First-principles data

crystal  symmetry  functional  computed VBM–CBM gap [eV]  observed
monoclinic Sr2V2O13Se3  #14  HSE06 hybrid DFT  3.99  band gap = 2.96 eV (powder, UV-vis diffuse reflectance)